First-principles data

| formula | space group | system | functional | remark | result | observed |
|---|---|---|---|---|---|---|
| Al3P2As | C2/m, monoclinic | C2/m ordering | HSE03 | doubtful: it includes the strain energy of another functional's geometry | energy relative to the Immm order 0.056 meV/atom | - |
| C14 NbMn2 | - | - | AM05 | - | formation energy -0.21 eV per atom | formation enthalpy -45.04 kJ/mol, or -0.1556 eV/atom (C14 Laves, MgZn2-type, 298 K, drop isoperibolic calorimetry in Ni bath) |
| C10H9Mo2N3O8 | P-1 | - | r2SCAN+rVV10 shifted to the HSE06 gap | - | refractive index at 589 nm (at 20° from a) 1.81; refractive index at 589 nm (at 48° from b) 2.01; refractive index at 589 nm (at 40° from c) 2.20 | - |
| cubic BP(110) covered by ζ-Fe2N-type W2C(010) | - | - | r2SCAN+rVV10 | - | shortest distance across 1.59 Å; interface dipole -0.761 eV | - |
| CsHoCdTe3 | Cmcm, orthorhombic | V_Te, 8f site at (0, 0.38, 0.54), most favorable growth conditions for the defect | r2SCAN+rVV10 with HSE06 band edges | further charges may be stable | formation energy with Fermi level in mid gap 1.42 eV | - |
| ZnIn2GeN4 | I-42m, tetragonal | - | DFT-r2SCAN | - | energy above hull 47 meV/atom; cohesive energy 3.83 eV/atom; density 6.57 g/cm³ | - |
| Cd2Ge2As3P | C2, monoclinic | (20-1) surface | DFT-r2SCAN | - | surface energy 0.69 J/m² | - |
| tetragonal TlInTe2(110)/orthorhombic CaH2(001) interface | - | - | r2SCAN+rVV10 with HSE06 band edges | - | valence offset (film less substrate) 1.24 eV; conduction offset (film less substrate) -1.98 eV | - |
| Sr5Au2N2 | C2/m, monoclinic | - | r2SCAN+rVV10 | - | reflectance (450 nm) 29 %; reflectance (550 nm) 39 %; reflectance (633 nm) 39 %; reflectance (650 nm) 37 % | - |
| TaMo2Si2C5 | P3m1 | - | PBEsol+DMFT | - | largest lasting moment of a d shell in the paramagnet 0.236 μB; largest instantaneous moment of a d shell 1.750 μB; mass enhancement of the quasiparticles 1.113 | - |
| wurtzite gallium nitride | - | Mg_Ga–Zn_Ga pair | DFT-HSE06 | - | transition level above valence band (0/-1) 0.21 eV; transition level below conduction band (0/-1) 2.99 eV; transition level above valence band (-1/-2) 1.02 eV; transition level below conduction band (-1/-2) 2.18 eV | - |
| Ba2PaScAs4 | P2/m, monoclinic | - | r2SCAN+rVV10 | - | mean Bader basin volume (Ba) 27.7 Å³; mean Bader basin volume (Pa) 21.7 Å³; mean Bader basin volume (Sc) 12.2 Å³; mean Bader basin volume (As) 34.8 Å³ | - |
| ordered Ba0.5Ca1.5Ni | C2/m, monoclinic | - | r2SCAN+rVV10 | - | elastic constant (C11) 32.6 GPa; elastic constant (C12) 10.0 GPa; elastic constant (C13) 11.6 GPa; elastic constant (C22) 46.0 GPa; elastic constant (C23) 10.8 GPa; elastic constant (C33) 32.2 GPa | - |
| Mg6GeO8 | Fm-3m, cubic | Al_Mg, in the growth environment that most promotes this defect | r2SCAN with HSE06 band edges | further charges may be stable | formation energy with Fermi level in mid gap 0.35 eV | - |
| SrSi on β-Ga2O3(001) | - | - | DFT-r2SCAN | - | interface energy -4.80 J/m² | - |
| HgP2 | Pna21 | - | r2SCAN with spin–orbit coupling | - | undoped Seebeck coefficient (900 K) 49 μV/K | - |